Q: What does HISS give for TiB (titanium monoboride) (I41/amd, no. 141)?
A: The volume is 10.3 Å3/atom.
Measurements on TiB (Pnma) find a volume of 10.67 Å³/atom (diffraction).

Q: What does DFT-r2SCAN give for Ba2SrWO6 (R-3, no. 148)?
A: The largest ωLO among the polar modes is 698 cm⁻¹.

Task: estimate the DFT-r2SCAN result for Ca2EuTaO6 (Pc, no. 7).
Answer: theoretical E_gap 0.61 eV

Q: What does r2SCAN+rVV10 give for TlZr4Te5 (P-6m2, no. 187)?
A: The density is 7.72 g/cm^3, the formation energy with respect to competing phases is 24 meV atom⁻¹, the crystal binding energy relative to isolated atoms is 4.83 eV per atom and the Fermi-level density of states is 0.39 per eV per atom.

Q: What does HSE06 + spin-orbit coupling give for electrons in the conduction band of zinc-blende gallium phosphide (F-43m, no. 216)?
A: The Seebeck coefficient S at T = 900 K and doping concentration 1e+18 cm⁻³ is -679 uV/K, the Seebeck coefficient S at T = 900 K and doping concentration 1e+19 cm⁻³ is -482 uV/K, the Seebeck coefficient S at T = 900 K and doping concentration 1e+20 cm⁻³ is -289 uV/K and the Seebeck coefficient S at T = 900 K and doping concentration 1e+21 cm⁻³ is -137 uV/K.

Q: What does r2SCAN shifted to the HSE06 gap give for Ba3Ca3Cr2N8 (P212121, no. 19)?
A: The theoretical absorption edge offset above Eg is 0.06 eV, the direct absorption edge (α = 10 μm⁻¹) is 2.91 eV, the linear absorption coefficient (direct transitions, 589 nm) is 0.00 per μm and the limiting efficiency of a 0.5-micrometre-thick solar cell based on the direct absorption spectrum is 8.9 %.

Q: What does DFT-r2SCAN give for SrZnF4 (P21/c, no. 14)?
A: The elastic constant C46 is -5.7 GPa.

Task: estimate the r2SCAN+rVV10 result for C12H6F4 (P-1, no. 2).
Answer: splitting of the top two valence bands 0.48 eV

Task: estimate the DFT-r2SCAN result for a random alloy of Ba0.1Ca0.9WO4 (I41/a).
Answer: enthalpy of formation -2.87 eV per atom

Q: What does DFT-r2SCAN give for La3Pt2Cu2Si4 (Immm)?
A: The avg. Bader charge (La) is 1.53 e, the avg. Bader charge (Pt) is -1.26 e, the avg. Bader charge (Cu) is -0.59 e and the avg. Bader charge (Si) is -0.22 e.

Task: estimate the DFT-r2SCAN result for the LaRh2Si2(101) surface (I4/mmm, no. 139) (Si-terminated, with Rh beneath).
Answer: surface formation energy 1.63 J/m2

Task: estimate the r2SCAN with HSE06's shift result for glassy Ge45Si12Se25Te18 (remark: a learned potential made the glass; this method failed a lab check: Tauc gap, between like materials).
Answer: theoretical optical band gap Eg from the Tauc plot 0.689 eV

Task: estimate the DFT-HSE06 result for La2Y2O4TeSe (Amm2, no. 38).
Answer: theoretical E_gap 2.85 eV

Task: estimate the DFT-r2SCAN result for the cubic Laves phase LaMg2(211) surface.
Answer: surface formation energy 0.90 J/m2

Task: estimate the r2SCAN+rVV10 result for Ta2O5(100) with a Ta(110) overlayer.
Answer: minimum interfacial distance 1.98 Å and interface dipole potential step ΔV 0.157 eV

Q: What does DFT-r2SCAN give for MgMnRhCu (I-4m2, no. 119)?
A: The bulk modulus B is 123 GPa.